formula  space group  theory  result  experiment
Ru₂CoAl₃  P4/mmm, tetragonal  SevenNet-l3i5 (machine-learned potential)  formation energy -0.67 eV atom⁻¹  -
HfCu4Cd  F-43m  LDA  density of states within about 0.2 eV of the Fermi energy 0.145 states/eV per atom  -
titanium nitride bromide (TiNBr)  R-3m, rhombohedral  SCAN+rVV10  atomic volume 16.1 Å3/atom  TiNBr (Pmmn): volume = 18.26 Å³/atom (diffraction)
hexagonal elpasolite Cs₂NaCrF₆  -  r²SCAN+U  root mean square atomic displacement (Cs, ∥ c, 298 K) 0.132 Å; root-mean-square displacement of cesium perpendicular to the c axis at 298 K 0.120 Å; root mean square atomic displacement (Na, ∥ c, 298 K) 0.107 Å; root-mean-square displacement of sodium perpendicular to the c axis at 298 K 0.116 Å; root mean square atomic displacement (Cr, ∥ c, 298 K) 0.090 Å; root-mean-square displacement of chromium perpendicular to the c axis at 298 K 0.092 Å  -